Crystal  Symmetry  Case  experiment  Functional  Remark  Result
Cu$_2$HgSnSe$_2$S$_2$  Fmm2  -  -  DFT (r2SCAN)  -  single-crystal elastic constant C44 30.8 GPa; single-crystal elastic constant C55 28.3 GPa; single-crystal elastic constant C66 13.6 GPa
intermetallic Ti$_2$TaBi (110) surface  P4/mmm  4.9 Å thick layer  -  hybrid DFT (HSE06)  doubtful: it includes the strain energy of another functional's geometry  γ$_{surf}$ 1.36 J/m2
calcite-type ZnCO$_3$  -  -  volume 9.39 Å³/atom (diffraction)  PBE0  -  V/N 9.4 Å³ per atom
crystalline HfAlN$_2$/a-Al$_2$O$_3$ gate stack, interfacial oxygen 7 nm⁻²  -  -  -  DFT (r2SCAN)  a learned potential made the glass; this method failed its lab check  WF_eff 5.581 eV
intermetallic CaLaAl  P6$_3$/mmc  -  -  DFT (r2SCAN)  -  rigidity modulus 28.6 GPa; modulus of elasticity 69.2 GPa; negative ratio of transverse to axial strain 0.21; volumetric mass density 3.77 g/cm³; bulk modulus (K) 39.5 GPa; universal anisotropy factor A$_U$ 0.15
magnesium chromium hydride (Mg$_2$CrH$_6$)  Fm$\bar{3}$m  -  -  DFT (r2SCAN)  -  ħω_p (intraband, unscreened) 3.34 eV; lowest volume plasmon energy E$_p$ 1.61 eV; spectral width of the transmission window above the plasmon 1.32 eV; solar absorptance of an opaque sample 58 %; light transmittance τ$_v$ of a 10 nm layer 97 %; average imaginary part of the interband relative permittivity (800–2500 nm) 0.93
intermetallic Ba$_2$PtAu$_3$In$_4$  P$\bar{4}$m2  -  -  DFT (r2SCAN)  -  electron occupation of the 5p subshell per barium atom 6.0; band center ε_5p − E$_F$ of occupied Ba states -13.79 eV; electron occupation of the 5d subshell per platinum atom 9.2; band center ε_5d − E$_F$ of occupied Pt states -2.80 eV; electron occupation of the 5d subshell per gold atom 9.6; band center ε_5d − E$_F$ of occupied Au states -4.76 eV
Pb$_4$LaSb$_3$O$_{13}$  R3m  -  -  DFT (r2SCAN)  -  calculated E$_{gap}$ 1.96 eV
intermetallic VCo$_2$Zn  P4/mmm  -  -  DFT (LDA)  -  lowest ω$_{opt}$(Γ) (< 0 if imaginary) 180.6 cm-1
Ta2PtTe6  C2/m  -  -  r2SCAN+rVV10  -  electron occupation of the 5d subshell per platinum atom 9.0; band center ε_5d − E$_F$ of occupied Pt states -3.21 eV; electron occupation of the 5d subshell per tantalum atom 4.0; band center ε_5d − E$_F$ of occupied Ta states -2.72 eV; electron occupation of the 5s subshell per tellurium atom 1.8; band center ε_5s − E$_F$ of occupied Te states -11.47 eV
L12 FePd$_3$  -  -  ordered moment 3.1 μB (ordered, for Fe), ordered moment 0.51 μB (Cu3Au type, for Pd, ordered state)  optB88-vdW  -  m$_{spin}$(Fe) 3.30 μ_B; m$_{spin}$(Pd) 0.35 μ_B
Zn(HSO$_4$)$_2$  P2$_1$/c  -  -  r2SCAN+SOC  -  spin splitting of the valence band 0.00 meV; spin-splitting parameter α of the valence band 0.00 eV Å; conduction-band spin splitting Δ$_c$ 0.00 meV; SOC-induced spin-splitting parameter α (conduction band) 0.00 eV Å
normal spinel Mg2TiO4  Fd-3m  N on O's site, in the growth that favours it most  -  r2SCAN with HSE06 band edges  -  energy of formation for net charge 0 with the electron chemical potential at the VBM 2.86 eV; energy of formation for net charge -1 with the electron chemical potential at the VBM 5.68 eV
Fe5Pt4Ni  P4/mmm  -  -  HSEsol  -  DOS near E$_F$ (about ±0.2 eV) 0.367 states/eV per atom; DOS spin polarization near E$_F$ -44.55 %; maximum local spin moment 3.491 μ_B
SrNi2Ir  R-3m  -  -  DFT (r2SCAN)  -  ħω_p (intraband, unscreened) 3.47 eV; smallest principal value of unscreened ħω_p 1.65 eV; lowest volume plasmon energy E$_p$ 7.50 eV; plasmonic quality factor −ε$_1$/ε$_2$ at 633 nm 0.26; solar absorptance of an opaque sample 46 %; light transmittance τ$_v$ of a 10 nm layer 26 %
Sn/InGaAs$_2$(001) contact  -  -  -  r2SCAN with HSE06 band edges  this method failed a lab check: a barrier's change between two contacts on one III–V crystal; this method failed a lab check: a barrier's change between two nitrides or other such compounds on Si or Ge  electron Schottky barrier 0.00956 eV; hole Schottky barrier 0.509 eV